formula & space group & case & functional & remark & result & observed \\
\hline
C8H8BrNO2 & P21, monoclinic & - & r2SCAN+rVV10 & - & mean Bader charge (C) 0.31 e; mean Bader charge (H) 0.17 e; mean Bader charge (O) -1.20 e; mean Bader charge (N) -1.28 e; mean Bader charge (Br) -0.10 e & - \\
CuMgZn2S4 & I-42m, tetragonal & - & r2SCAN & - & magnetisation 0.059 T; spin polarisation at Fermi level -58 % & - \\
Ru3PtGeSi3 & P4mm, tetragonal & (110) surface, 8.5 Å film & MACE-MPA-0 (machine-learned potential) & - & surface energy 0.9 J/m² & - \\
Gd2OSe2 & Pnma & - & HSE06 & - & theoretical band gap 2.5 eV & - \\
HgTe & F-43m, cubic & +1% uniaxial strain along [111] & PBEsol & - & volume 35 Å³ per atom & unstrained HgTe (F-43m): volume 33.70 Å³/atom (diffraction) \\
Ge(SO3)2 & P21/c, monoclinic & n-type conduction & r2SCAN + spin-orbit coupling & - & Seebeck coefficient at 300 K (doping 1e+18 per cm³) -438 μV/K; Seebeck coefficient at 300 K (doping 1e+19 per cm³) -244 μV/K; Seebeck coefficient at 300 K (doping 1e+20 per cm³) -86 μV/K & - \\
LiRh3Ga2 & P-3m1, trigonal & - & r2SCAN & - & density 9.67 g/cm³; energy above competing phases -21 meV/atom; cohesive energy 4.62 eV/atom; states at Fermi level 0.32 per eV per atom & - \\
Ra2BeSb2 & Ibam, orthorhombic & - & r2SCAN+rVV10 & - & field gradient Vzz (Sb) -10.4 ×10²¹ V/m²; field gradient's asymmetry (Sb) 0.20; quadrupole coupling size (Sb) 136 MHz; highest NQR line (Sb) 40.5 MHz & - \\
RbAgScCl6 & C2, monoclinic & - & r2SCAN+rVV10 & - & mean Bader charge (Rb) 0.89 e; mean Bader charge (Ag) 0.86 e; mean Bader charge (Sc) 2.02 e; mean Bader charge (Cl) -0.63 e & - \\
NaYGe & P63/mmc & - & r2SCAN & - & density 4.44 g/cm³; energy above competing phases 30 meV/atom; cohesive energy 3.66 eV/atom; states at Fermi level 0.07 per eV per atom & - \\
Rh3AlBi2 & P-62m & - & rev-vdW-DF2 & - & volume 20 Å³ per atom & - \\
AgPb2PuO6 & R3 & - & r2SCAN+U & - & net moment 0.0 μB per atom & - \\
C19H16AuClN2 & Cc, monoclinic & - & r2SCAN+rVV10 & - & energy above hull 210 meV/atom; cohesive energy 5.10 eV/atom; density 2.10 g/cm³; formation energy with spin-orbit coupling -0.009 eV/atom & - \\
Ca2In2S5 & P-3m1, trigonal & - & HSE06 + spin-orbit coupling & - & undoped conductivity over relaxation time (a, 900 K) 0.00027 ×10¹⁸ per Ω m s; undoped conductivity over relaxation time (c, 900 K) 5.9e-05 ×10¹⁸ per Ω m s & - \\
LaCoAsO6 & C2, monoclinic & - & r2SCAN+U & - & hole mass (at 2° from [101]) 2.3 m_e; hole mass (at 6° from [10−1]) 3.2 m_e; hole mass (along b) 3.6 m_e & - \\
MgAg2GeSe4 & Ama2, orthorhombic & - & HSE06 & - & onset of strong absorption (10 per μm) 2.401 eV; reflectance at 589 nm 22.08 %; refractive index at 589 nm 2.755; extinction coefficient at 589 nm 0.207; refractive index at 193 nm 2.378; extinction coefficient at 193 nm 1.484 & - \\
Mo2InGaO8 & Imm2, orthorhombic & at 2.5 GPa & LAK & - & net moment 0.2 μB per atom & - \\
La3VO6 & Cmc21, orthorhombic & - & r2SCAN+U & - & field gradient Vzz (V) -1.34 ×10²¹ V/m²; field gradient's asymmetry (V) 0.43; quadrupole coupling size (V) 1.68 MHz; highest NQR line (V) 0.353 MHz & - \\
NbRu3Si2 & P4/mmm & Mo substituting for Nb, 1 in 4 & r2SCAN+D3(BJ) & - & density of states within about 0.4 eV of the Fermi level 0.489 states/eV per atom & - \\
Au2Zn4Ga & C2/m, monoclinic & - & r2SCAN & - & plasma frequency 6.62 eV; rms Fermi velocity 10.6 ×10⁵ m/s; resistivity times mean free path 12.5 ×10⁻¹⁶ Ω m²; lowest plasma frequency 6.00 eV; highest plasma frequency 6.93 eV; resistivity times mean free path along best axis 11.4 ×10⁻¹⁶ Ω m² & - \\
Ba4OCl6 & P63mc & holes & r2SCAN + spin-orbit coupling & The holes are so heavy that they may hop rather than move in bands, which the calculation assumes & Seebeck coefficient at 600 K (doping 1e+18 per cm³) 797 μV/K; Seebeck coefficient at 600 K (doping 1e+19 per cm³) 599 μV/K; Seebeck coefficient at 600 K (doping 1e+20 per cm³) 400 μV/K; Seebeck coefficient at 600 K (doping 1e+21 per cm³) 199 μV/K & - \\
AgCNS & C2/c & -0.5% biaxial strain in the (100) plane & LC-ωPBE & - & theoretical band gap 8.5 eV & AgCNS (C2/c): band gap 3.4 eV (powder, nanostructure, diffuse reflectance) \\
Nb2Si & P-62m, hexagonal & - & r2SCAN-L & - & volume 16 Å³ per atom & - \\
Ti2IrN & R-3m, rhombohedral & - & r2SCAN & metallic, and in good metals electrons carry most of the heat & electronic thermal conductivity by Wiedemann Franz at 300 K 27 W/(m K); bulk over shear modulus 2.30; longitudinal sound speed 6.28 km/s; transverse sound speed 3.30 km/s; mean sound speed 3.69 km/s; Debye temperature 475 K; minimum lattice thermal conductivity 1.3 W/(m K) & - \\